Calculated properties

compound & symmetry & system & method & remark & result & expt. \\
\hline
V$_5$Pd & Cmmm & ε = -2.25% along [001], all other strain components zero & DFT-HSE06 & without LO-TO splitting & ω$_{max}$(Γ) 315 cm^-1 & - \\
Cu$_3$VSe$_2$S$_2$ & Cmm2 & - & DFT-r2SCAN & signs depend on the cell's orientation & linear EO (Pockels) coefficient r$_{33}$ 0.58 pm/V; linear EO (Pockels) coefficient r$_{23}$ 0.38 pm/V; linear EO (Pockels) coefficient r$_{51}$ -0.25 pm/V; linear EO (Pockels) coefficient r$_{42}$ 0.24 pm/V; linear EO (Pockels) coefficient r$_{13}$ 0.02 pm/V & - \\
NbAs & P-6m2 & (10-10) surface, ending in Nb over As and, on the other side, ending in As over Nb & DFT-r2SCAN & - & surface energy averaged over both terminations 2.18 J/m²; mean direction-averaged surface stress (tensile positive) 1.0 N/m & - \\
2H-CuInO$_2$ & - & substitutional carbon on the oxygen site & r²SCAN with HSE06 band edges & - & PL FWHM (300 K, hole capture, initial charge -1) 0.31 eV & - \\
Sr$_3$Mn$_2$FeO$_9$ & P$\bar{3}$m1 & evaluated at temperature T = 600 K & r²SCAN+U & metallic, and in good metals electrons carry most of the heat; the lattice part leaves out scattering by electrons, so may be too high & lattice thermal conductivity (κ$_l$) along [100] 3.2 W/m-K; LTC along the b-axis 3.2 W/m-K; lattice thermal conductivity along the c axis 3.0 W/m-K & - \\
Er$_7$Ni$_2$Te$_2$ & Imm2 & - & DFT-r2SCAN & - & ratio of absorption cross-section to particle volume for a small sphere suspended in water at wavelengths of 400 to 700 nm 19 μm²/μm³; ratio of absorption cross-section to particle volume for a small sphere suspended in water at wavelengths of 700 to 1350 nm 6.7 μm²/μm³ & - \\
Y$_2$NiTiO$_6$ & R3 & - & r²SCAN+U & - & mean Y Bader volume 12.6 Å^3; mean Ni Bader volume 8.8 Å^3; mean Ti Bader volume 6.7 Å^3; mean O Bader volume 12.6 Å^3 & - \\
Ca$_4$PdPt & C2/c & - & DFT-r2SCAN & - & ratio of absorption cross-section to particle volume for a small sphere suspended in water at wavelengths of 400 to 700 nm 41 μm²/μm³; ratio of absorption cross-section to particle volume for a small sphere suspended in water at wavelengths of 700 to 1350 nm 5.9 μm²/μm³ & - \\
CuAl2-type AgIn$_2$ & - & under biaxial strain of -4.5% in the (110) plane, other dimensions fixed & HISS & - & lowest zone-centre optic mode frequency (negative when imaginary) 58.23 cm^-1 & - \\
AlHfZn & I4mm & cell parameters taken from MgHfZn & DFT (LDA) & - & calculated energy band gap 0.00 eV & - \\
L11 NiCu & R$\bar{3}$m & - & DFT-r2SCAN & - & number of electrons in occupied 3d states per Ni atom 8.9; E$_F$-referenced center of mass of the occupied Ni 3d partial DOS -1.68 eV; number of electrons in occupied 3d states per Cu atom 9.8; E$_F$-referenced center of mass of the occupied Cu 3d partial DOS -2.92 eV & - \\
Mn$_3$FeAl$_4$ & P4/mmm & - & DFT-r2SCAN & doubtful: it relaxed to a cell whose proportions differ from the given one's by over 8% & ΔE$_f$ -0.28 eV atom⁻¹ & - \\
Sr$_6$YCr(BO$_3$)$_6$ & R$\bar{3}$ & - & r²SCAN+U & - & number of electrons in occupied 4d states per Y atom 1.1; normalized first moment of the occupied Y 4d projected density of states about the VBM -3.57 eV; number of electrons in occupied 3d states per Cr atom 4.1; normalized first moment of the occupied Cr 3d projected density of states about the VBM -1.95 eV; number of electrons in occupied 2p states per B atom 1.0; normalized first moment of the occupied B 2p projected density of states about the VBM -4.54 eV & - \\
triclinic Ca$_2$V$_2$O$_7$(100) deposited on rhombohedral AlF$_3$(01$\bar{1}$2) & - & - & r²SCAN+rVV10 with HSE06 band edges & - & valence band offset of Ca$_2$V$_2$O$_7$ with respect to AlF$_3$ 3.03 eV; conduction band offset of Ca$_2$V$_2$O$_7$ with respect to AlF$_3$ -3.21 eV & - \\
ordered CuIn$_{0.5}$Al$_{0.5}$Te$_2$ & I$\bar{4}$ & substitutional magnesium on the indium site, growth conditions giving the lowest defect formation energy & r²SCAN+rVV10 with HSE06 band edges & - & formation energy for E$_F$ in the middle of the band gap -0.10 eV & - \\
ordered MgTe$_{0.5}$Se$_{0.5}$ & P3m1 & - & r²SCAN+rVV10 & - & c$_v$ at 298 K 0.363 J/g·K & - \\
Cs$_2$U$_3$RuO$_{12}$ & R$\bar{3}$m & - & DFT-HSE06 & - & calculated energy band gap 1.91 eV & - \\
Y2RuAu & P4/mmm & - & DFT-r2SCAN & - & interband imaginary permittivity ε″ at 0.5 eV 8.9; interband imaginary permittivity ε″ at 0.75 eV 20; interband imaginary permittivity ε″ at 1 eV 37; interband imaginary permittivity ε″ at 1.25 eV 30; interband imaginary permittivity ε″ at 1.5 eV 19; interband imaginary permittivity ε″ at 2 eV 14 & - \\
CdSb-type ZnSb & - & - & DFT-HSE06 & - & volume per atom 24.7 Å³/atom & volume = 24.41 Å³/atom (diffraction) \\
LiPuZrS4 & Imma & - & DFT-r2SCAN & - & mean Li Bader volume 4.3 Å^3; mean Pu Bader volume 20.2 Å^3; mean Zr Bader volume 12.6 Å^3; mean S Bader volume 32.8 Å^3 & - \\
Pd$_8$InGe$_2$ & Immm & - & DFT-r2SCAN & - & electric field gradient V$_{zz}$ at In 2.81 ×10²¹ V/m²; asymmetry parameter η of the In EFG tensor 0.38; In NQCC (absolute value) 52.4 MHz; highest NQR transition frequency for In 8.62 MHz; electric field gradient V$_{zz}$ at Ge 4.65 ×10²¹ V/m²; asymmetry parameter η of the Ge EFG tensor 0.30 & - \\
Ta$_5$Ga$_2$As & Fmmm & - & DFT-r2SCAN & - & number of electrons in occupied 5d states per Ta atom 4.1; E$_F$-referenced center of mass of the occupied Ta 5d partial DOS -2.37 eV; number of electrons in occupied 4s states per Ga atom 1.0; E$_F$-referenced center of mass of the occupied Ga 4s partial DOS -7.52 eV; number of electrons in occupied 4p states per Ga atom 2.5; E$_F$-referenced center of mass of the occupied Ga 4p partial DOS -3.37 eV & - \\
film of cubic VH$_2$(111) on cubic K$_2$Te(111) & - & - & r²SCAN+rVV10 & - & smallest cross-interface atomic separation 2.68 Å; interface dipole potential step ΔV 2.43 eV & - \\
Si$_2$PS$_4$ & I$\bar{4}$ & - & DFT-HSE06 & - & calculated E$_g$^dir 3.70 eV; volumetric mass density 1.34 g/cc & - \\
Ac$_2$SiI$_2$ & P$\bar{3}$m1 & under biaxial strain of -2% in the (0001) plane & rev-vdW-DF2 & - & calculated direct band gap 0.186 eV & - \\
Ba$_2$VS$_3$F$_2$ & Pnma & evaluated at temperature T = 300 K & DFT-r2SCAN & - & phonon frequency below which 50% of the heat is carried for a grain size of 100 nm 50 cm^-1; phonon frequency below which 90% of the heat is carried for a grain size of 100 nm 198 cm^-1 & - \\
Pb$_2$CrF$_7$ & P2$_1$/c & - & r²SCAN+U & - & ΔE$_f$ -2.79 eV atom⁻¹ & - \\
Mg$_2$Mn$_3$O$_8$ & R$\bar{3}$m & - & r²SCAN+U and HSE06 & - & optical permittivity ε$_{opt}$ 5.10; vibrational part of the static dielectric constant 7.93; refraction index 2.26; refractive index anisotropy (Δn) 0.496; electronic zero-frequency reflectivity R(0) 0.149; α$_{el}$ 18.2 Å³ per formula unit & - \\
CaAu(SeO3)2 & C2/c & - & DFT-r2SCAN & - & hull distance 88 meV/atom; cohesive energy E$_c$ 3.97 eV atom⁻¹; volumetric mass density 5.32 g/cc; formation energy E$_f$ calculated with spin–orbit coupling (SOC) -1.210 eV atom⁻¹ & - \\
La$_8$Rh$_2$Ir$_3$ & C2/m & - & DFT-r2SCAN & - & Drude plasma frequency 2.35 eV; √⟨v_F²⟩ 3.24 ×10⁵ m/s; ρλ 31.2 ×10⁻¹⁶ Ω m²; lowest plasma frequency ω$_p$ 2.21 eV; plasma frequency along the direction where it is highest 2.60 eV; ρ × λ (best axis) 26.0 ×10⁻¹⁶ Ω m² & - \\
Mn$_6$Ge$_2$CN & P$\bar{4}$m2 & - & DFT-r2SCAN & metallic, and in good metals electrons carry most of the heat & Pugh's ductility index (B/G) 1.65; longitudinal speed of sound 5.41 km/s; v$_t$ 3.13 km/s; average speed of sound 3.48 km/s; Debye temp. 442 K; κ$_L$,min 1.2 W/m-K & - \\
BiMgNi2O6 & R3 & - & r²SCAN+U & - & ⟨q$_{Bader}$⟩(Bi) 2.54 e; ⟨q$_{Bader}$⟩(Mg) 1.76 e; ⟨q$_{Bader}$⟩(Ni) 1.39 e; ⟨q$_{Bader}$⟩(O) -1.18 e & - \\